{"compound": "KBa2Bi3O9", "space_group": "P-3m1", "method": "r²SCAN", "mass per unit volume [g cm⁻³]": 7.51, "E_hull (compound itself excluded from the hull) [meV per atom]": -2, "cohesion energy [eV atom⁻¹]": 4.26, "total DOS at the Fermi energy [per eV per atom]": 0.09}
{"compound": "AlZnSc", "space_group": "Imma", "method": "r²SCAN", "mass per unit volume [g cm⁻³]": 4.42, "cohesion energy [eV atom⁻¹]": 3.50, "total DOS at the Fermi energy [per eV per atom]": 0.73}
{"compound": "Ti3CN", "space_group": "R3m", "method": "PBEsol", "direction-averaged ρλ [10⁻¹⁶ Ω m²]": 14.03, "bulk resistivity × MFP, basal plane [10⁻¹⁶ Ω m²]": 13.03, "ρ × λ parallel to the c axis [10⁻¹⁶ Ω m²]": 16.57}
{"compound": "RhLaSbO", "space_group": "P4/nmm", "method": "r²SCAN", "mass per unit volume [g cm⁻³]": 7.81, "E_hull (compound itself excluded from the hull) [meV per atom]": -35, "cohesion energy [eV atom⁻¹]": 5.74, "total DOS at the Fermi energy [per eV per atom]": 0.52}
{"compound": "SrKAs", "space_group": "P-62m", "method": "r²SCAN", "mass per unit volume [g cm⁻³]": 3.46, "cohesion energy [eV atom⁻¹]": 2.68}
{"compound": "Li2GaCrO4", "space_group": "P2/c", "system": "double counting: following, kelvin: 600", "method": "PBEsol+DMFT at 600 K, paramagnetic", "paramagnetic bandgap Eg calculated with DMFT [eV]": 3.4, "largest long-lived local moment along one axis in paramagnetic DMFT [Bohr magnetons]": 2.9, "largest equal-time local moment along one axis in DMFT [Bohr magnetons]": 3.06}
{"compound": "Sn2LiP2", "space_group": "R-3m", "method": "isotropic Eliashberg theory in PBEsol", "superconducting transition temperature from isotropic Eliashberg theory [K]": 1.5}
{"compound": "ordered Mg0.5Zn0.5Te", "space_group": "P-4m2", "system": "-0.5% biaxial strain in the (001) plane", "method": "PBEsol", "atomic volume [Å³ per atom]": 30}
{"compound": "antifluorite K2S", "system": "+3% uniaxial strain along [111]", "method": "PET-OMat-S (machine-learned potential)", "strain energy [meV per atom]": 1.891, "uniaxial stress (+ tensile, − compressive) [GPa]": 0.586}
{"compound": "NbW", "space_group": "Pm-3m", "system": "on the lattice of WMo", "method": "PBEsol", "intrinsic resistivity at 300 K [micro-ohm cm]": 3}
{"compound": "NaMgSb", "space_group": "P4/nmm", "system": "interstitial H", "method": "the study of a defect (r2SCAN+rVV10, against HSE06's band edges)", "mid-gap defect formation energy in the most favourable chemical-potential limit [eV]": 1.64}
{"compound": "SiH2", "space_group": "Pnma", "method": "the Bethe-Salpeter equation (on r2SCAN's bands)", "BSE-calculated electron–hole binding energy of the lowest-lying spin-singlet exciton [eV]": 0.861, "splitting between the lowest singlet and the lowest bright exciton [meV]": 11, "total oscillator strength per unit volume of the lowest-energy bright exciton [per nm³]": 10.76, "polarization-maximized oscillator strength of the lowest bright excitonic transition [per nm³]": 32.3, "ΔEST [meV]": 281.9}
{"compound": "Os", "space_group": "P6_3/mmc", "system": "at 4.5 GPa", "method": "PET-OMAD-S (machine-learned potential)", "atomic volume [Å³ per atom]": 14, "measured": "Os (P63/mmc) at ambient pressure: volume 13.98 Å³/atom (diffraction)"}
{"compound": "ordered Ga0.25Al0.75N", "space_group": "P-4m2", "system": "+3% uniaxial strain along [001]", "method": "PBEsol", "lowest zone-center optical phonon frequency (negative if imaginary) [1/cm]": 177.6}
{"compound": "ReHfSi", "space_group": "P-62m", "method": "PBE", "mass per unit volume [g cm⁻³]": 13.68, "E_hull (compound itself excluded from the hull) [meV per atom]": -187, "cohesion energy [eV atom⁻¹]": 7.03, "total DOS at the Fermi energy [per eV per atom]": 0.24}
{"compound": "TlPt2S3", "space_group": "P-3m1", "method": "r²SCAN", "net spin moment [μ_B/atom]": 0.0}